r2SCAN + SOC gives negative charge carriers (e⁻) in H8K2N4Zn (space group #2) a highest power factor normalised by the relaxation time at 300 K of 2.8 ×10¹⁰ W/(m K² s), a highest power factor normalised by the relaxation time at 600 K of 7.6 ×10¹⁰ W/(m K² s) and a highest power factor normalised by the relaxation time at 900 K of 14 ×10¹⁰ W/(m K² s).

r2SCAN meta-GGA gives Cu3Mg2Y (space group #194) a formation energy per atom of -0.1 eV/atom.

r2SCAN meta-GGA predicts that Ca2GeS3 (space group C2/c) has an average distance from the Ca site to its 6 nearest neighbors of 2.841 Å.

r2SCAN+rVV10 gives Cl4CuLiRb2 (space group #70) an effective mass of holes in the c direction of 3.7 m0, an a-axis hole mass mh,a of 7.1 m0 and a b-axis hole mass mh,b of 14 m0.

HSE06 hybrid DFT gives BaBiLaNiO6 (space group #1) a largest magnitude of the magnetisation integrated over one Ni-centred atomic sphere of 1.69 Bohr magnetons.

r2SCAN meta-GGA predicts that WAl (space group P4/nmm) has an ε2^inter(0.5 eV) of 6.3, an ε2^inter(0.75 eV) of 5.6, an ε2^inter(1 eV) of 6.0, an ε2^inter(1.25 eV) of 7.7, an ε2^inter(1.5 eV) of 10 and an ε2^inter(2 eV) of 11.

r2SCAN meta-GGA predicts that MnO6Pt2 (space group #162) has a Mn-site μ_spin magnitude (incl. SOC) of 2.49 Bohr magnetons.

HSE06 + SOC predicts that p-type conduction in CuScTe2 (space group #12) has a peak thermoelectric power factor per relaxation time at 300 K for a thermopower magnitude of 100 μV/K or more of 3.8 ×10¹⁰ W/(m K² s).

r2SCAN with HSE06 band edges gives W on N's site in YWN3 (space group P21/m) (site 2e at 0.07 0.25 0.65, in equilibrium with the phases into which the crystal would decompose) (remark: further charges may be stable) a formation energy in the +2 charge state with the Fermi level at the valence band maximum of 1.99 eV, a formation energy in the +1 charge state with the Fermi level at the valence band maximum of 3.78 eV, a formation energy in the 0 charge state with the Fermi level at the valence band maximum of 6.14 eV and a formation energy in the -1 charge state with the Fermi level at the valence band maximum of 8.72 eV.

r2SCAN meta-GGA gives FLaO4W (space group #12) a hole mass 11° off [101] of 13 m0 and a hole mass 9° off [10−1] of 19 m0.

PBE0 predicts that scheelite-type O4PbW (space group #88) has a calculated direct band gap of 5.42 eV. In the lab, O4PbW (I41/a) shows a band gap of 4.7 eV (thermoluminescence and photocurrent).

DFT (PBEsol) gives Mg3Y4Bi (space group R-3m) a bulk modulus K of 49 GPa.

r2SCAN meta-GGA gives CuMgSr (space group #71) a formation energy per atom of 0.0 eV/atom.

r2SCAN meta-GGA predicts that CoHf4Pt (space group #97) has a logarithmic derivative of the magnetic moment with respect to volume of 3.23.

r2SCAN meta-GGA gives As2FrO8Sb (space group #147) an energy separation ΔE to the next valence band of 0.00 eV.

PBEsol+D3 predicts that BiBrCa4Te2 (space group #139) has a lowest Γ-point phonon frequency excluding acoustic modes (imaginary reported as negative) of 50.65 cm⁻¹.

PET-OMat-S (machine-learned potential) gives NbNi (space group #51) a cell volume per atom of 14 Å^3/atom.

r2SCAN meta-GGA gives AuCo8 (space group #139) a net magnetic moment μ of 1.6 μB per atom.

r2SCAN+rVV10 shifted to the HSE06 gap gives KP2ScSe7 (space group #5) a principal refractive index at 589 nm (axis nearly normal to the ab plane) of 2.58, an index of refraction for b-polarized light (589 nm) of 2.70 and a refractive index for 589 nm light polarised at an angle of 3° to the a-axis of 2.91.

r2SCAN+U gives LuFe4Cm3O12 (space group Pm) a net magnetisation of 7 μB per formula unit and a net magnetization of 0.35 T.

r2SCAN meta-GGA predicts that As4Ca5P4 (space group #12) (temperature: 600 K) has a cutoff frequency for 50% of the phonon heat transport in 100 nm grains of 87 cm⁻¹ and a cutoff frequency for 90% of the phonon heat transport in 100 nm grains of 159 cm⁻¹.

r2SCAN shifted to the HSE06 gap predicts that NbO(AsO4) (space group P4/n) has an index of refraction at 589 nm for light polarized perpendicular to the c-axis of 1.99 and a refractive index nc at 589 nm of 2.08.

HSE06 hybrid DFT gives an Ir_Zr center in t-O2Zr a charge-state transition level (2+/1+) referenced to the VBM of 1.64 eV, a charge-state transition level (2+/1+) under the CBM of 4.08 eV, a charge-state transition level (1+/0) referenced to the VBM of 1.94 eV and a charge-state transition level (1+/0) under the CBM of 3.78 eV.

r2SCAN with HSE06 band edges predicts that a Ga_i center in GaO4V (space group #63) (defect formation energy minimized over growth conditions) has a formation energy in the +3 charge state with the Fermi level at the valence band maximum of -5.60 eV, a formation energy in the +2 charge state with the Fermi level at the valence band maximum of -4.07 eV, a formation energy in the +1 charge state with the Fermi level at the valence band maximum of -1.03 eV, a formation energy in the 0 charge state with the Fermi level at the valence band maximum of 2.73 eV and a formation energy in the -1 charge state with the Fermi level at the valence band maximum of 8.00 eV.